formula, space group, system, lab value, theory, remark, result
RhBe2, I4/mmm, -, RhBe2 (phase not stated): density 6.775 g/cm³ (X-ray density), GGA-PBE, -, ρ_calc 6.71 g/cm³; energy relative to competing phases -12 meV atom⁻¹; cohesive energy of the solid 4.90 eV/atom; electronic DOS g(EF) 0.20 per eV per atom
Bi2As, P-3m1, -, -, vdW-DF3-opt2, -, magnetization M 0.0 μB per atom
NaBiO3 (001), C2/m, -, -, r2SCAN+rVV10, -, surface ionisation potential from a semi-local functional 6.10 eV; surface electron affinity at the semilocal level 4.55 eV
RhI3, C2/m, -, optical gap 1.2 eV (powder), HSE06 hybrid DFT, -, calculated band gap 1.9 eV
CsPd4Sb2, Cmmm, -, -, r2SCAN+rVV10, -, ρ_calc 7.86 g/cm³; energy relative to competing phases 102 meV atom⁻¹; cohesive energy of the solid 3.85 eV/atom; electronic DOS g(EF) 0.56 per eV per atom
CsIn2VS4, I-42m, -, -, GGA-PBE, -, ρ_calc 3.74 g/cm³; energy relative to competing phases 122 meV atom⁻¹; cohesive energy of the solid 3.63 eV/atom
Y3ScH4, P-43m, -, -, r2SCAN meta-GGA, -, magnetization M 0.2 μB per atom
Hf3Rh5, Pbam, -, volume 15.90 Å³/atom (diffraction), r2SCAN meta-GGA, -, volume per atom 16 A^3/atom
LiAlS2, R-3m, -, -, HSE06 hybrid DFT, -, calculated minimum direct energy gap 4.10 eV; ρ_calc 2.58 g/cm³; energy relative to competing phases 68 meV atom⁻¹
Na3As-type Li3P, -, +1% biaxial strain in the (0001) plane, "unstrained Li3P (P63/mmc): volume 14.63 Å³/atom (167 K, diffraction)", GGA-PBEsol, doubtful, volume per atom 15 A^3/atom
SrHg3Pb, I4mm, -, -, r2SCAN meta-GGA, -, ρ_calc 10.12 g/cm³; cohesive energy of the solid 1.51 eV/atom; electronic DOS g(EF) 0.39 per eV per atom
RuBe2Si, I4/mmm, -, -, r2SCAN meta-GGA, -, ρ_calc 5.79 g/cm³; cohesive energy of the solid 4.91 eV/atom; electronic DOS g(EF) 0.339 per eV per atom
ThGeO4, I41/a, -, -, r2SCAN+rVV10, -, magnetization M 0.0 μB per atom
MnVO3, Cc, -, -, PBE+U, -, volume per atom 11 A^3/atom
Tl4V2O7, P-3m1, -, -, r2SCAN meta-GGA, -, effective hole mass mh* along the direction of largest mass 1.33 m₀; energy separation to the next band at the valence band maximum 0.85 eV; minimum energy separation to the next conduction band for states near the CBM 0.00 eV; minimum VB1–VB2 splitting over states near the VBM 0.76 eV
CuS8, P21212, -, -, GGA-PBE, -, calculated band gap 0.0 eV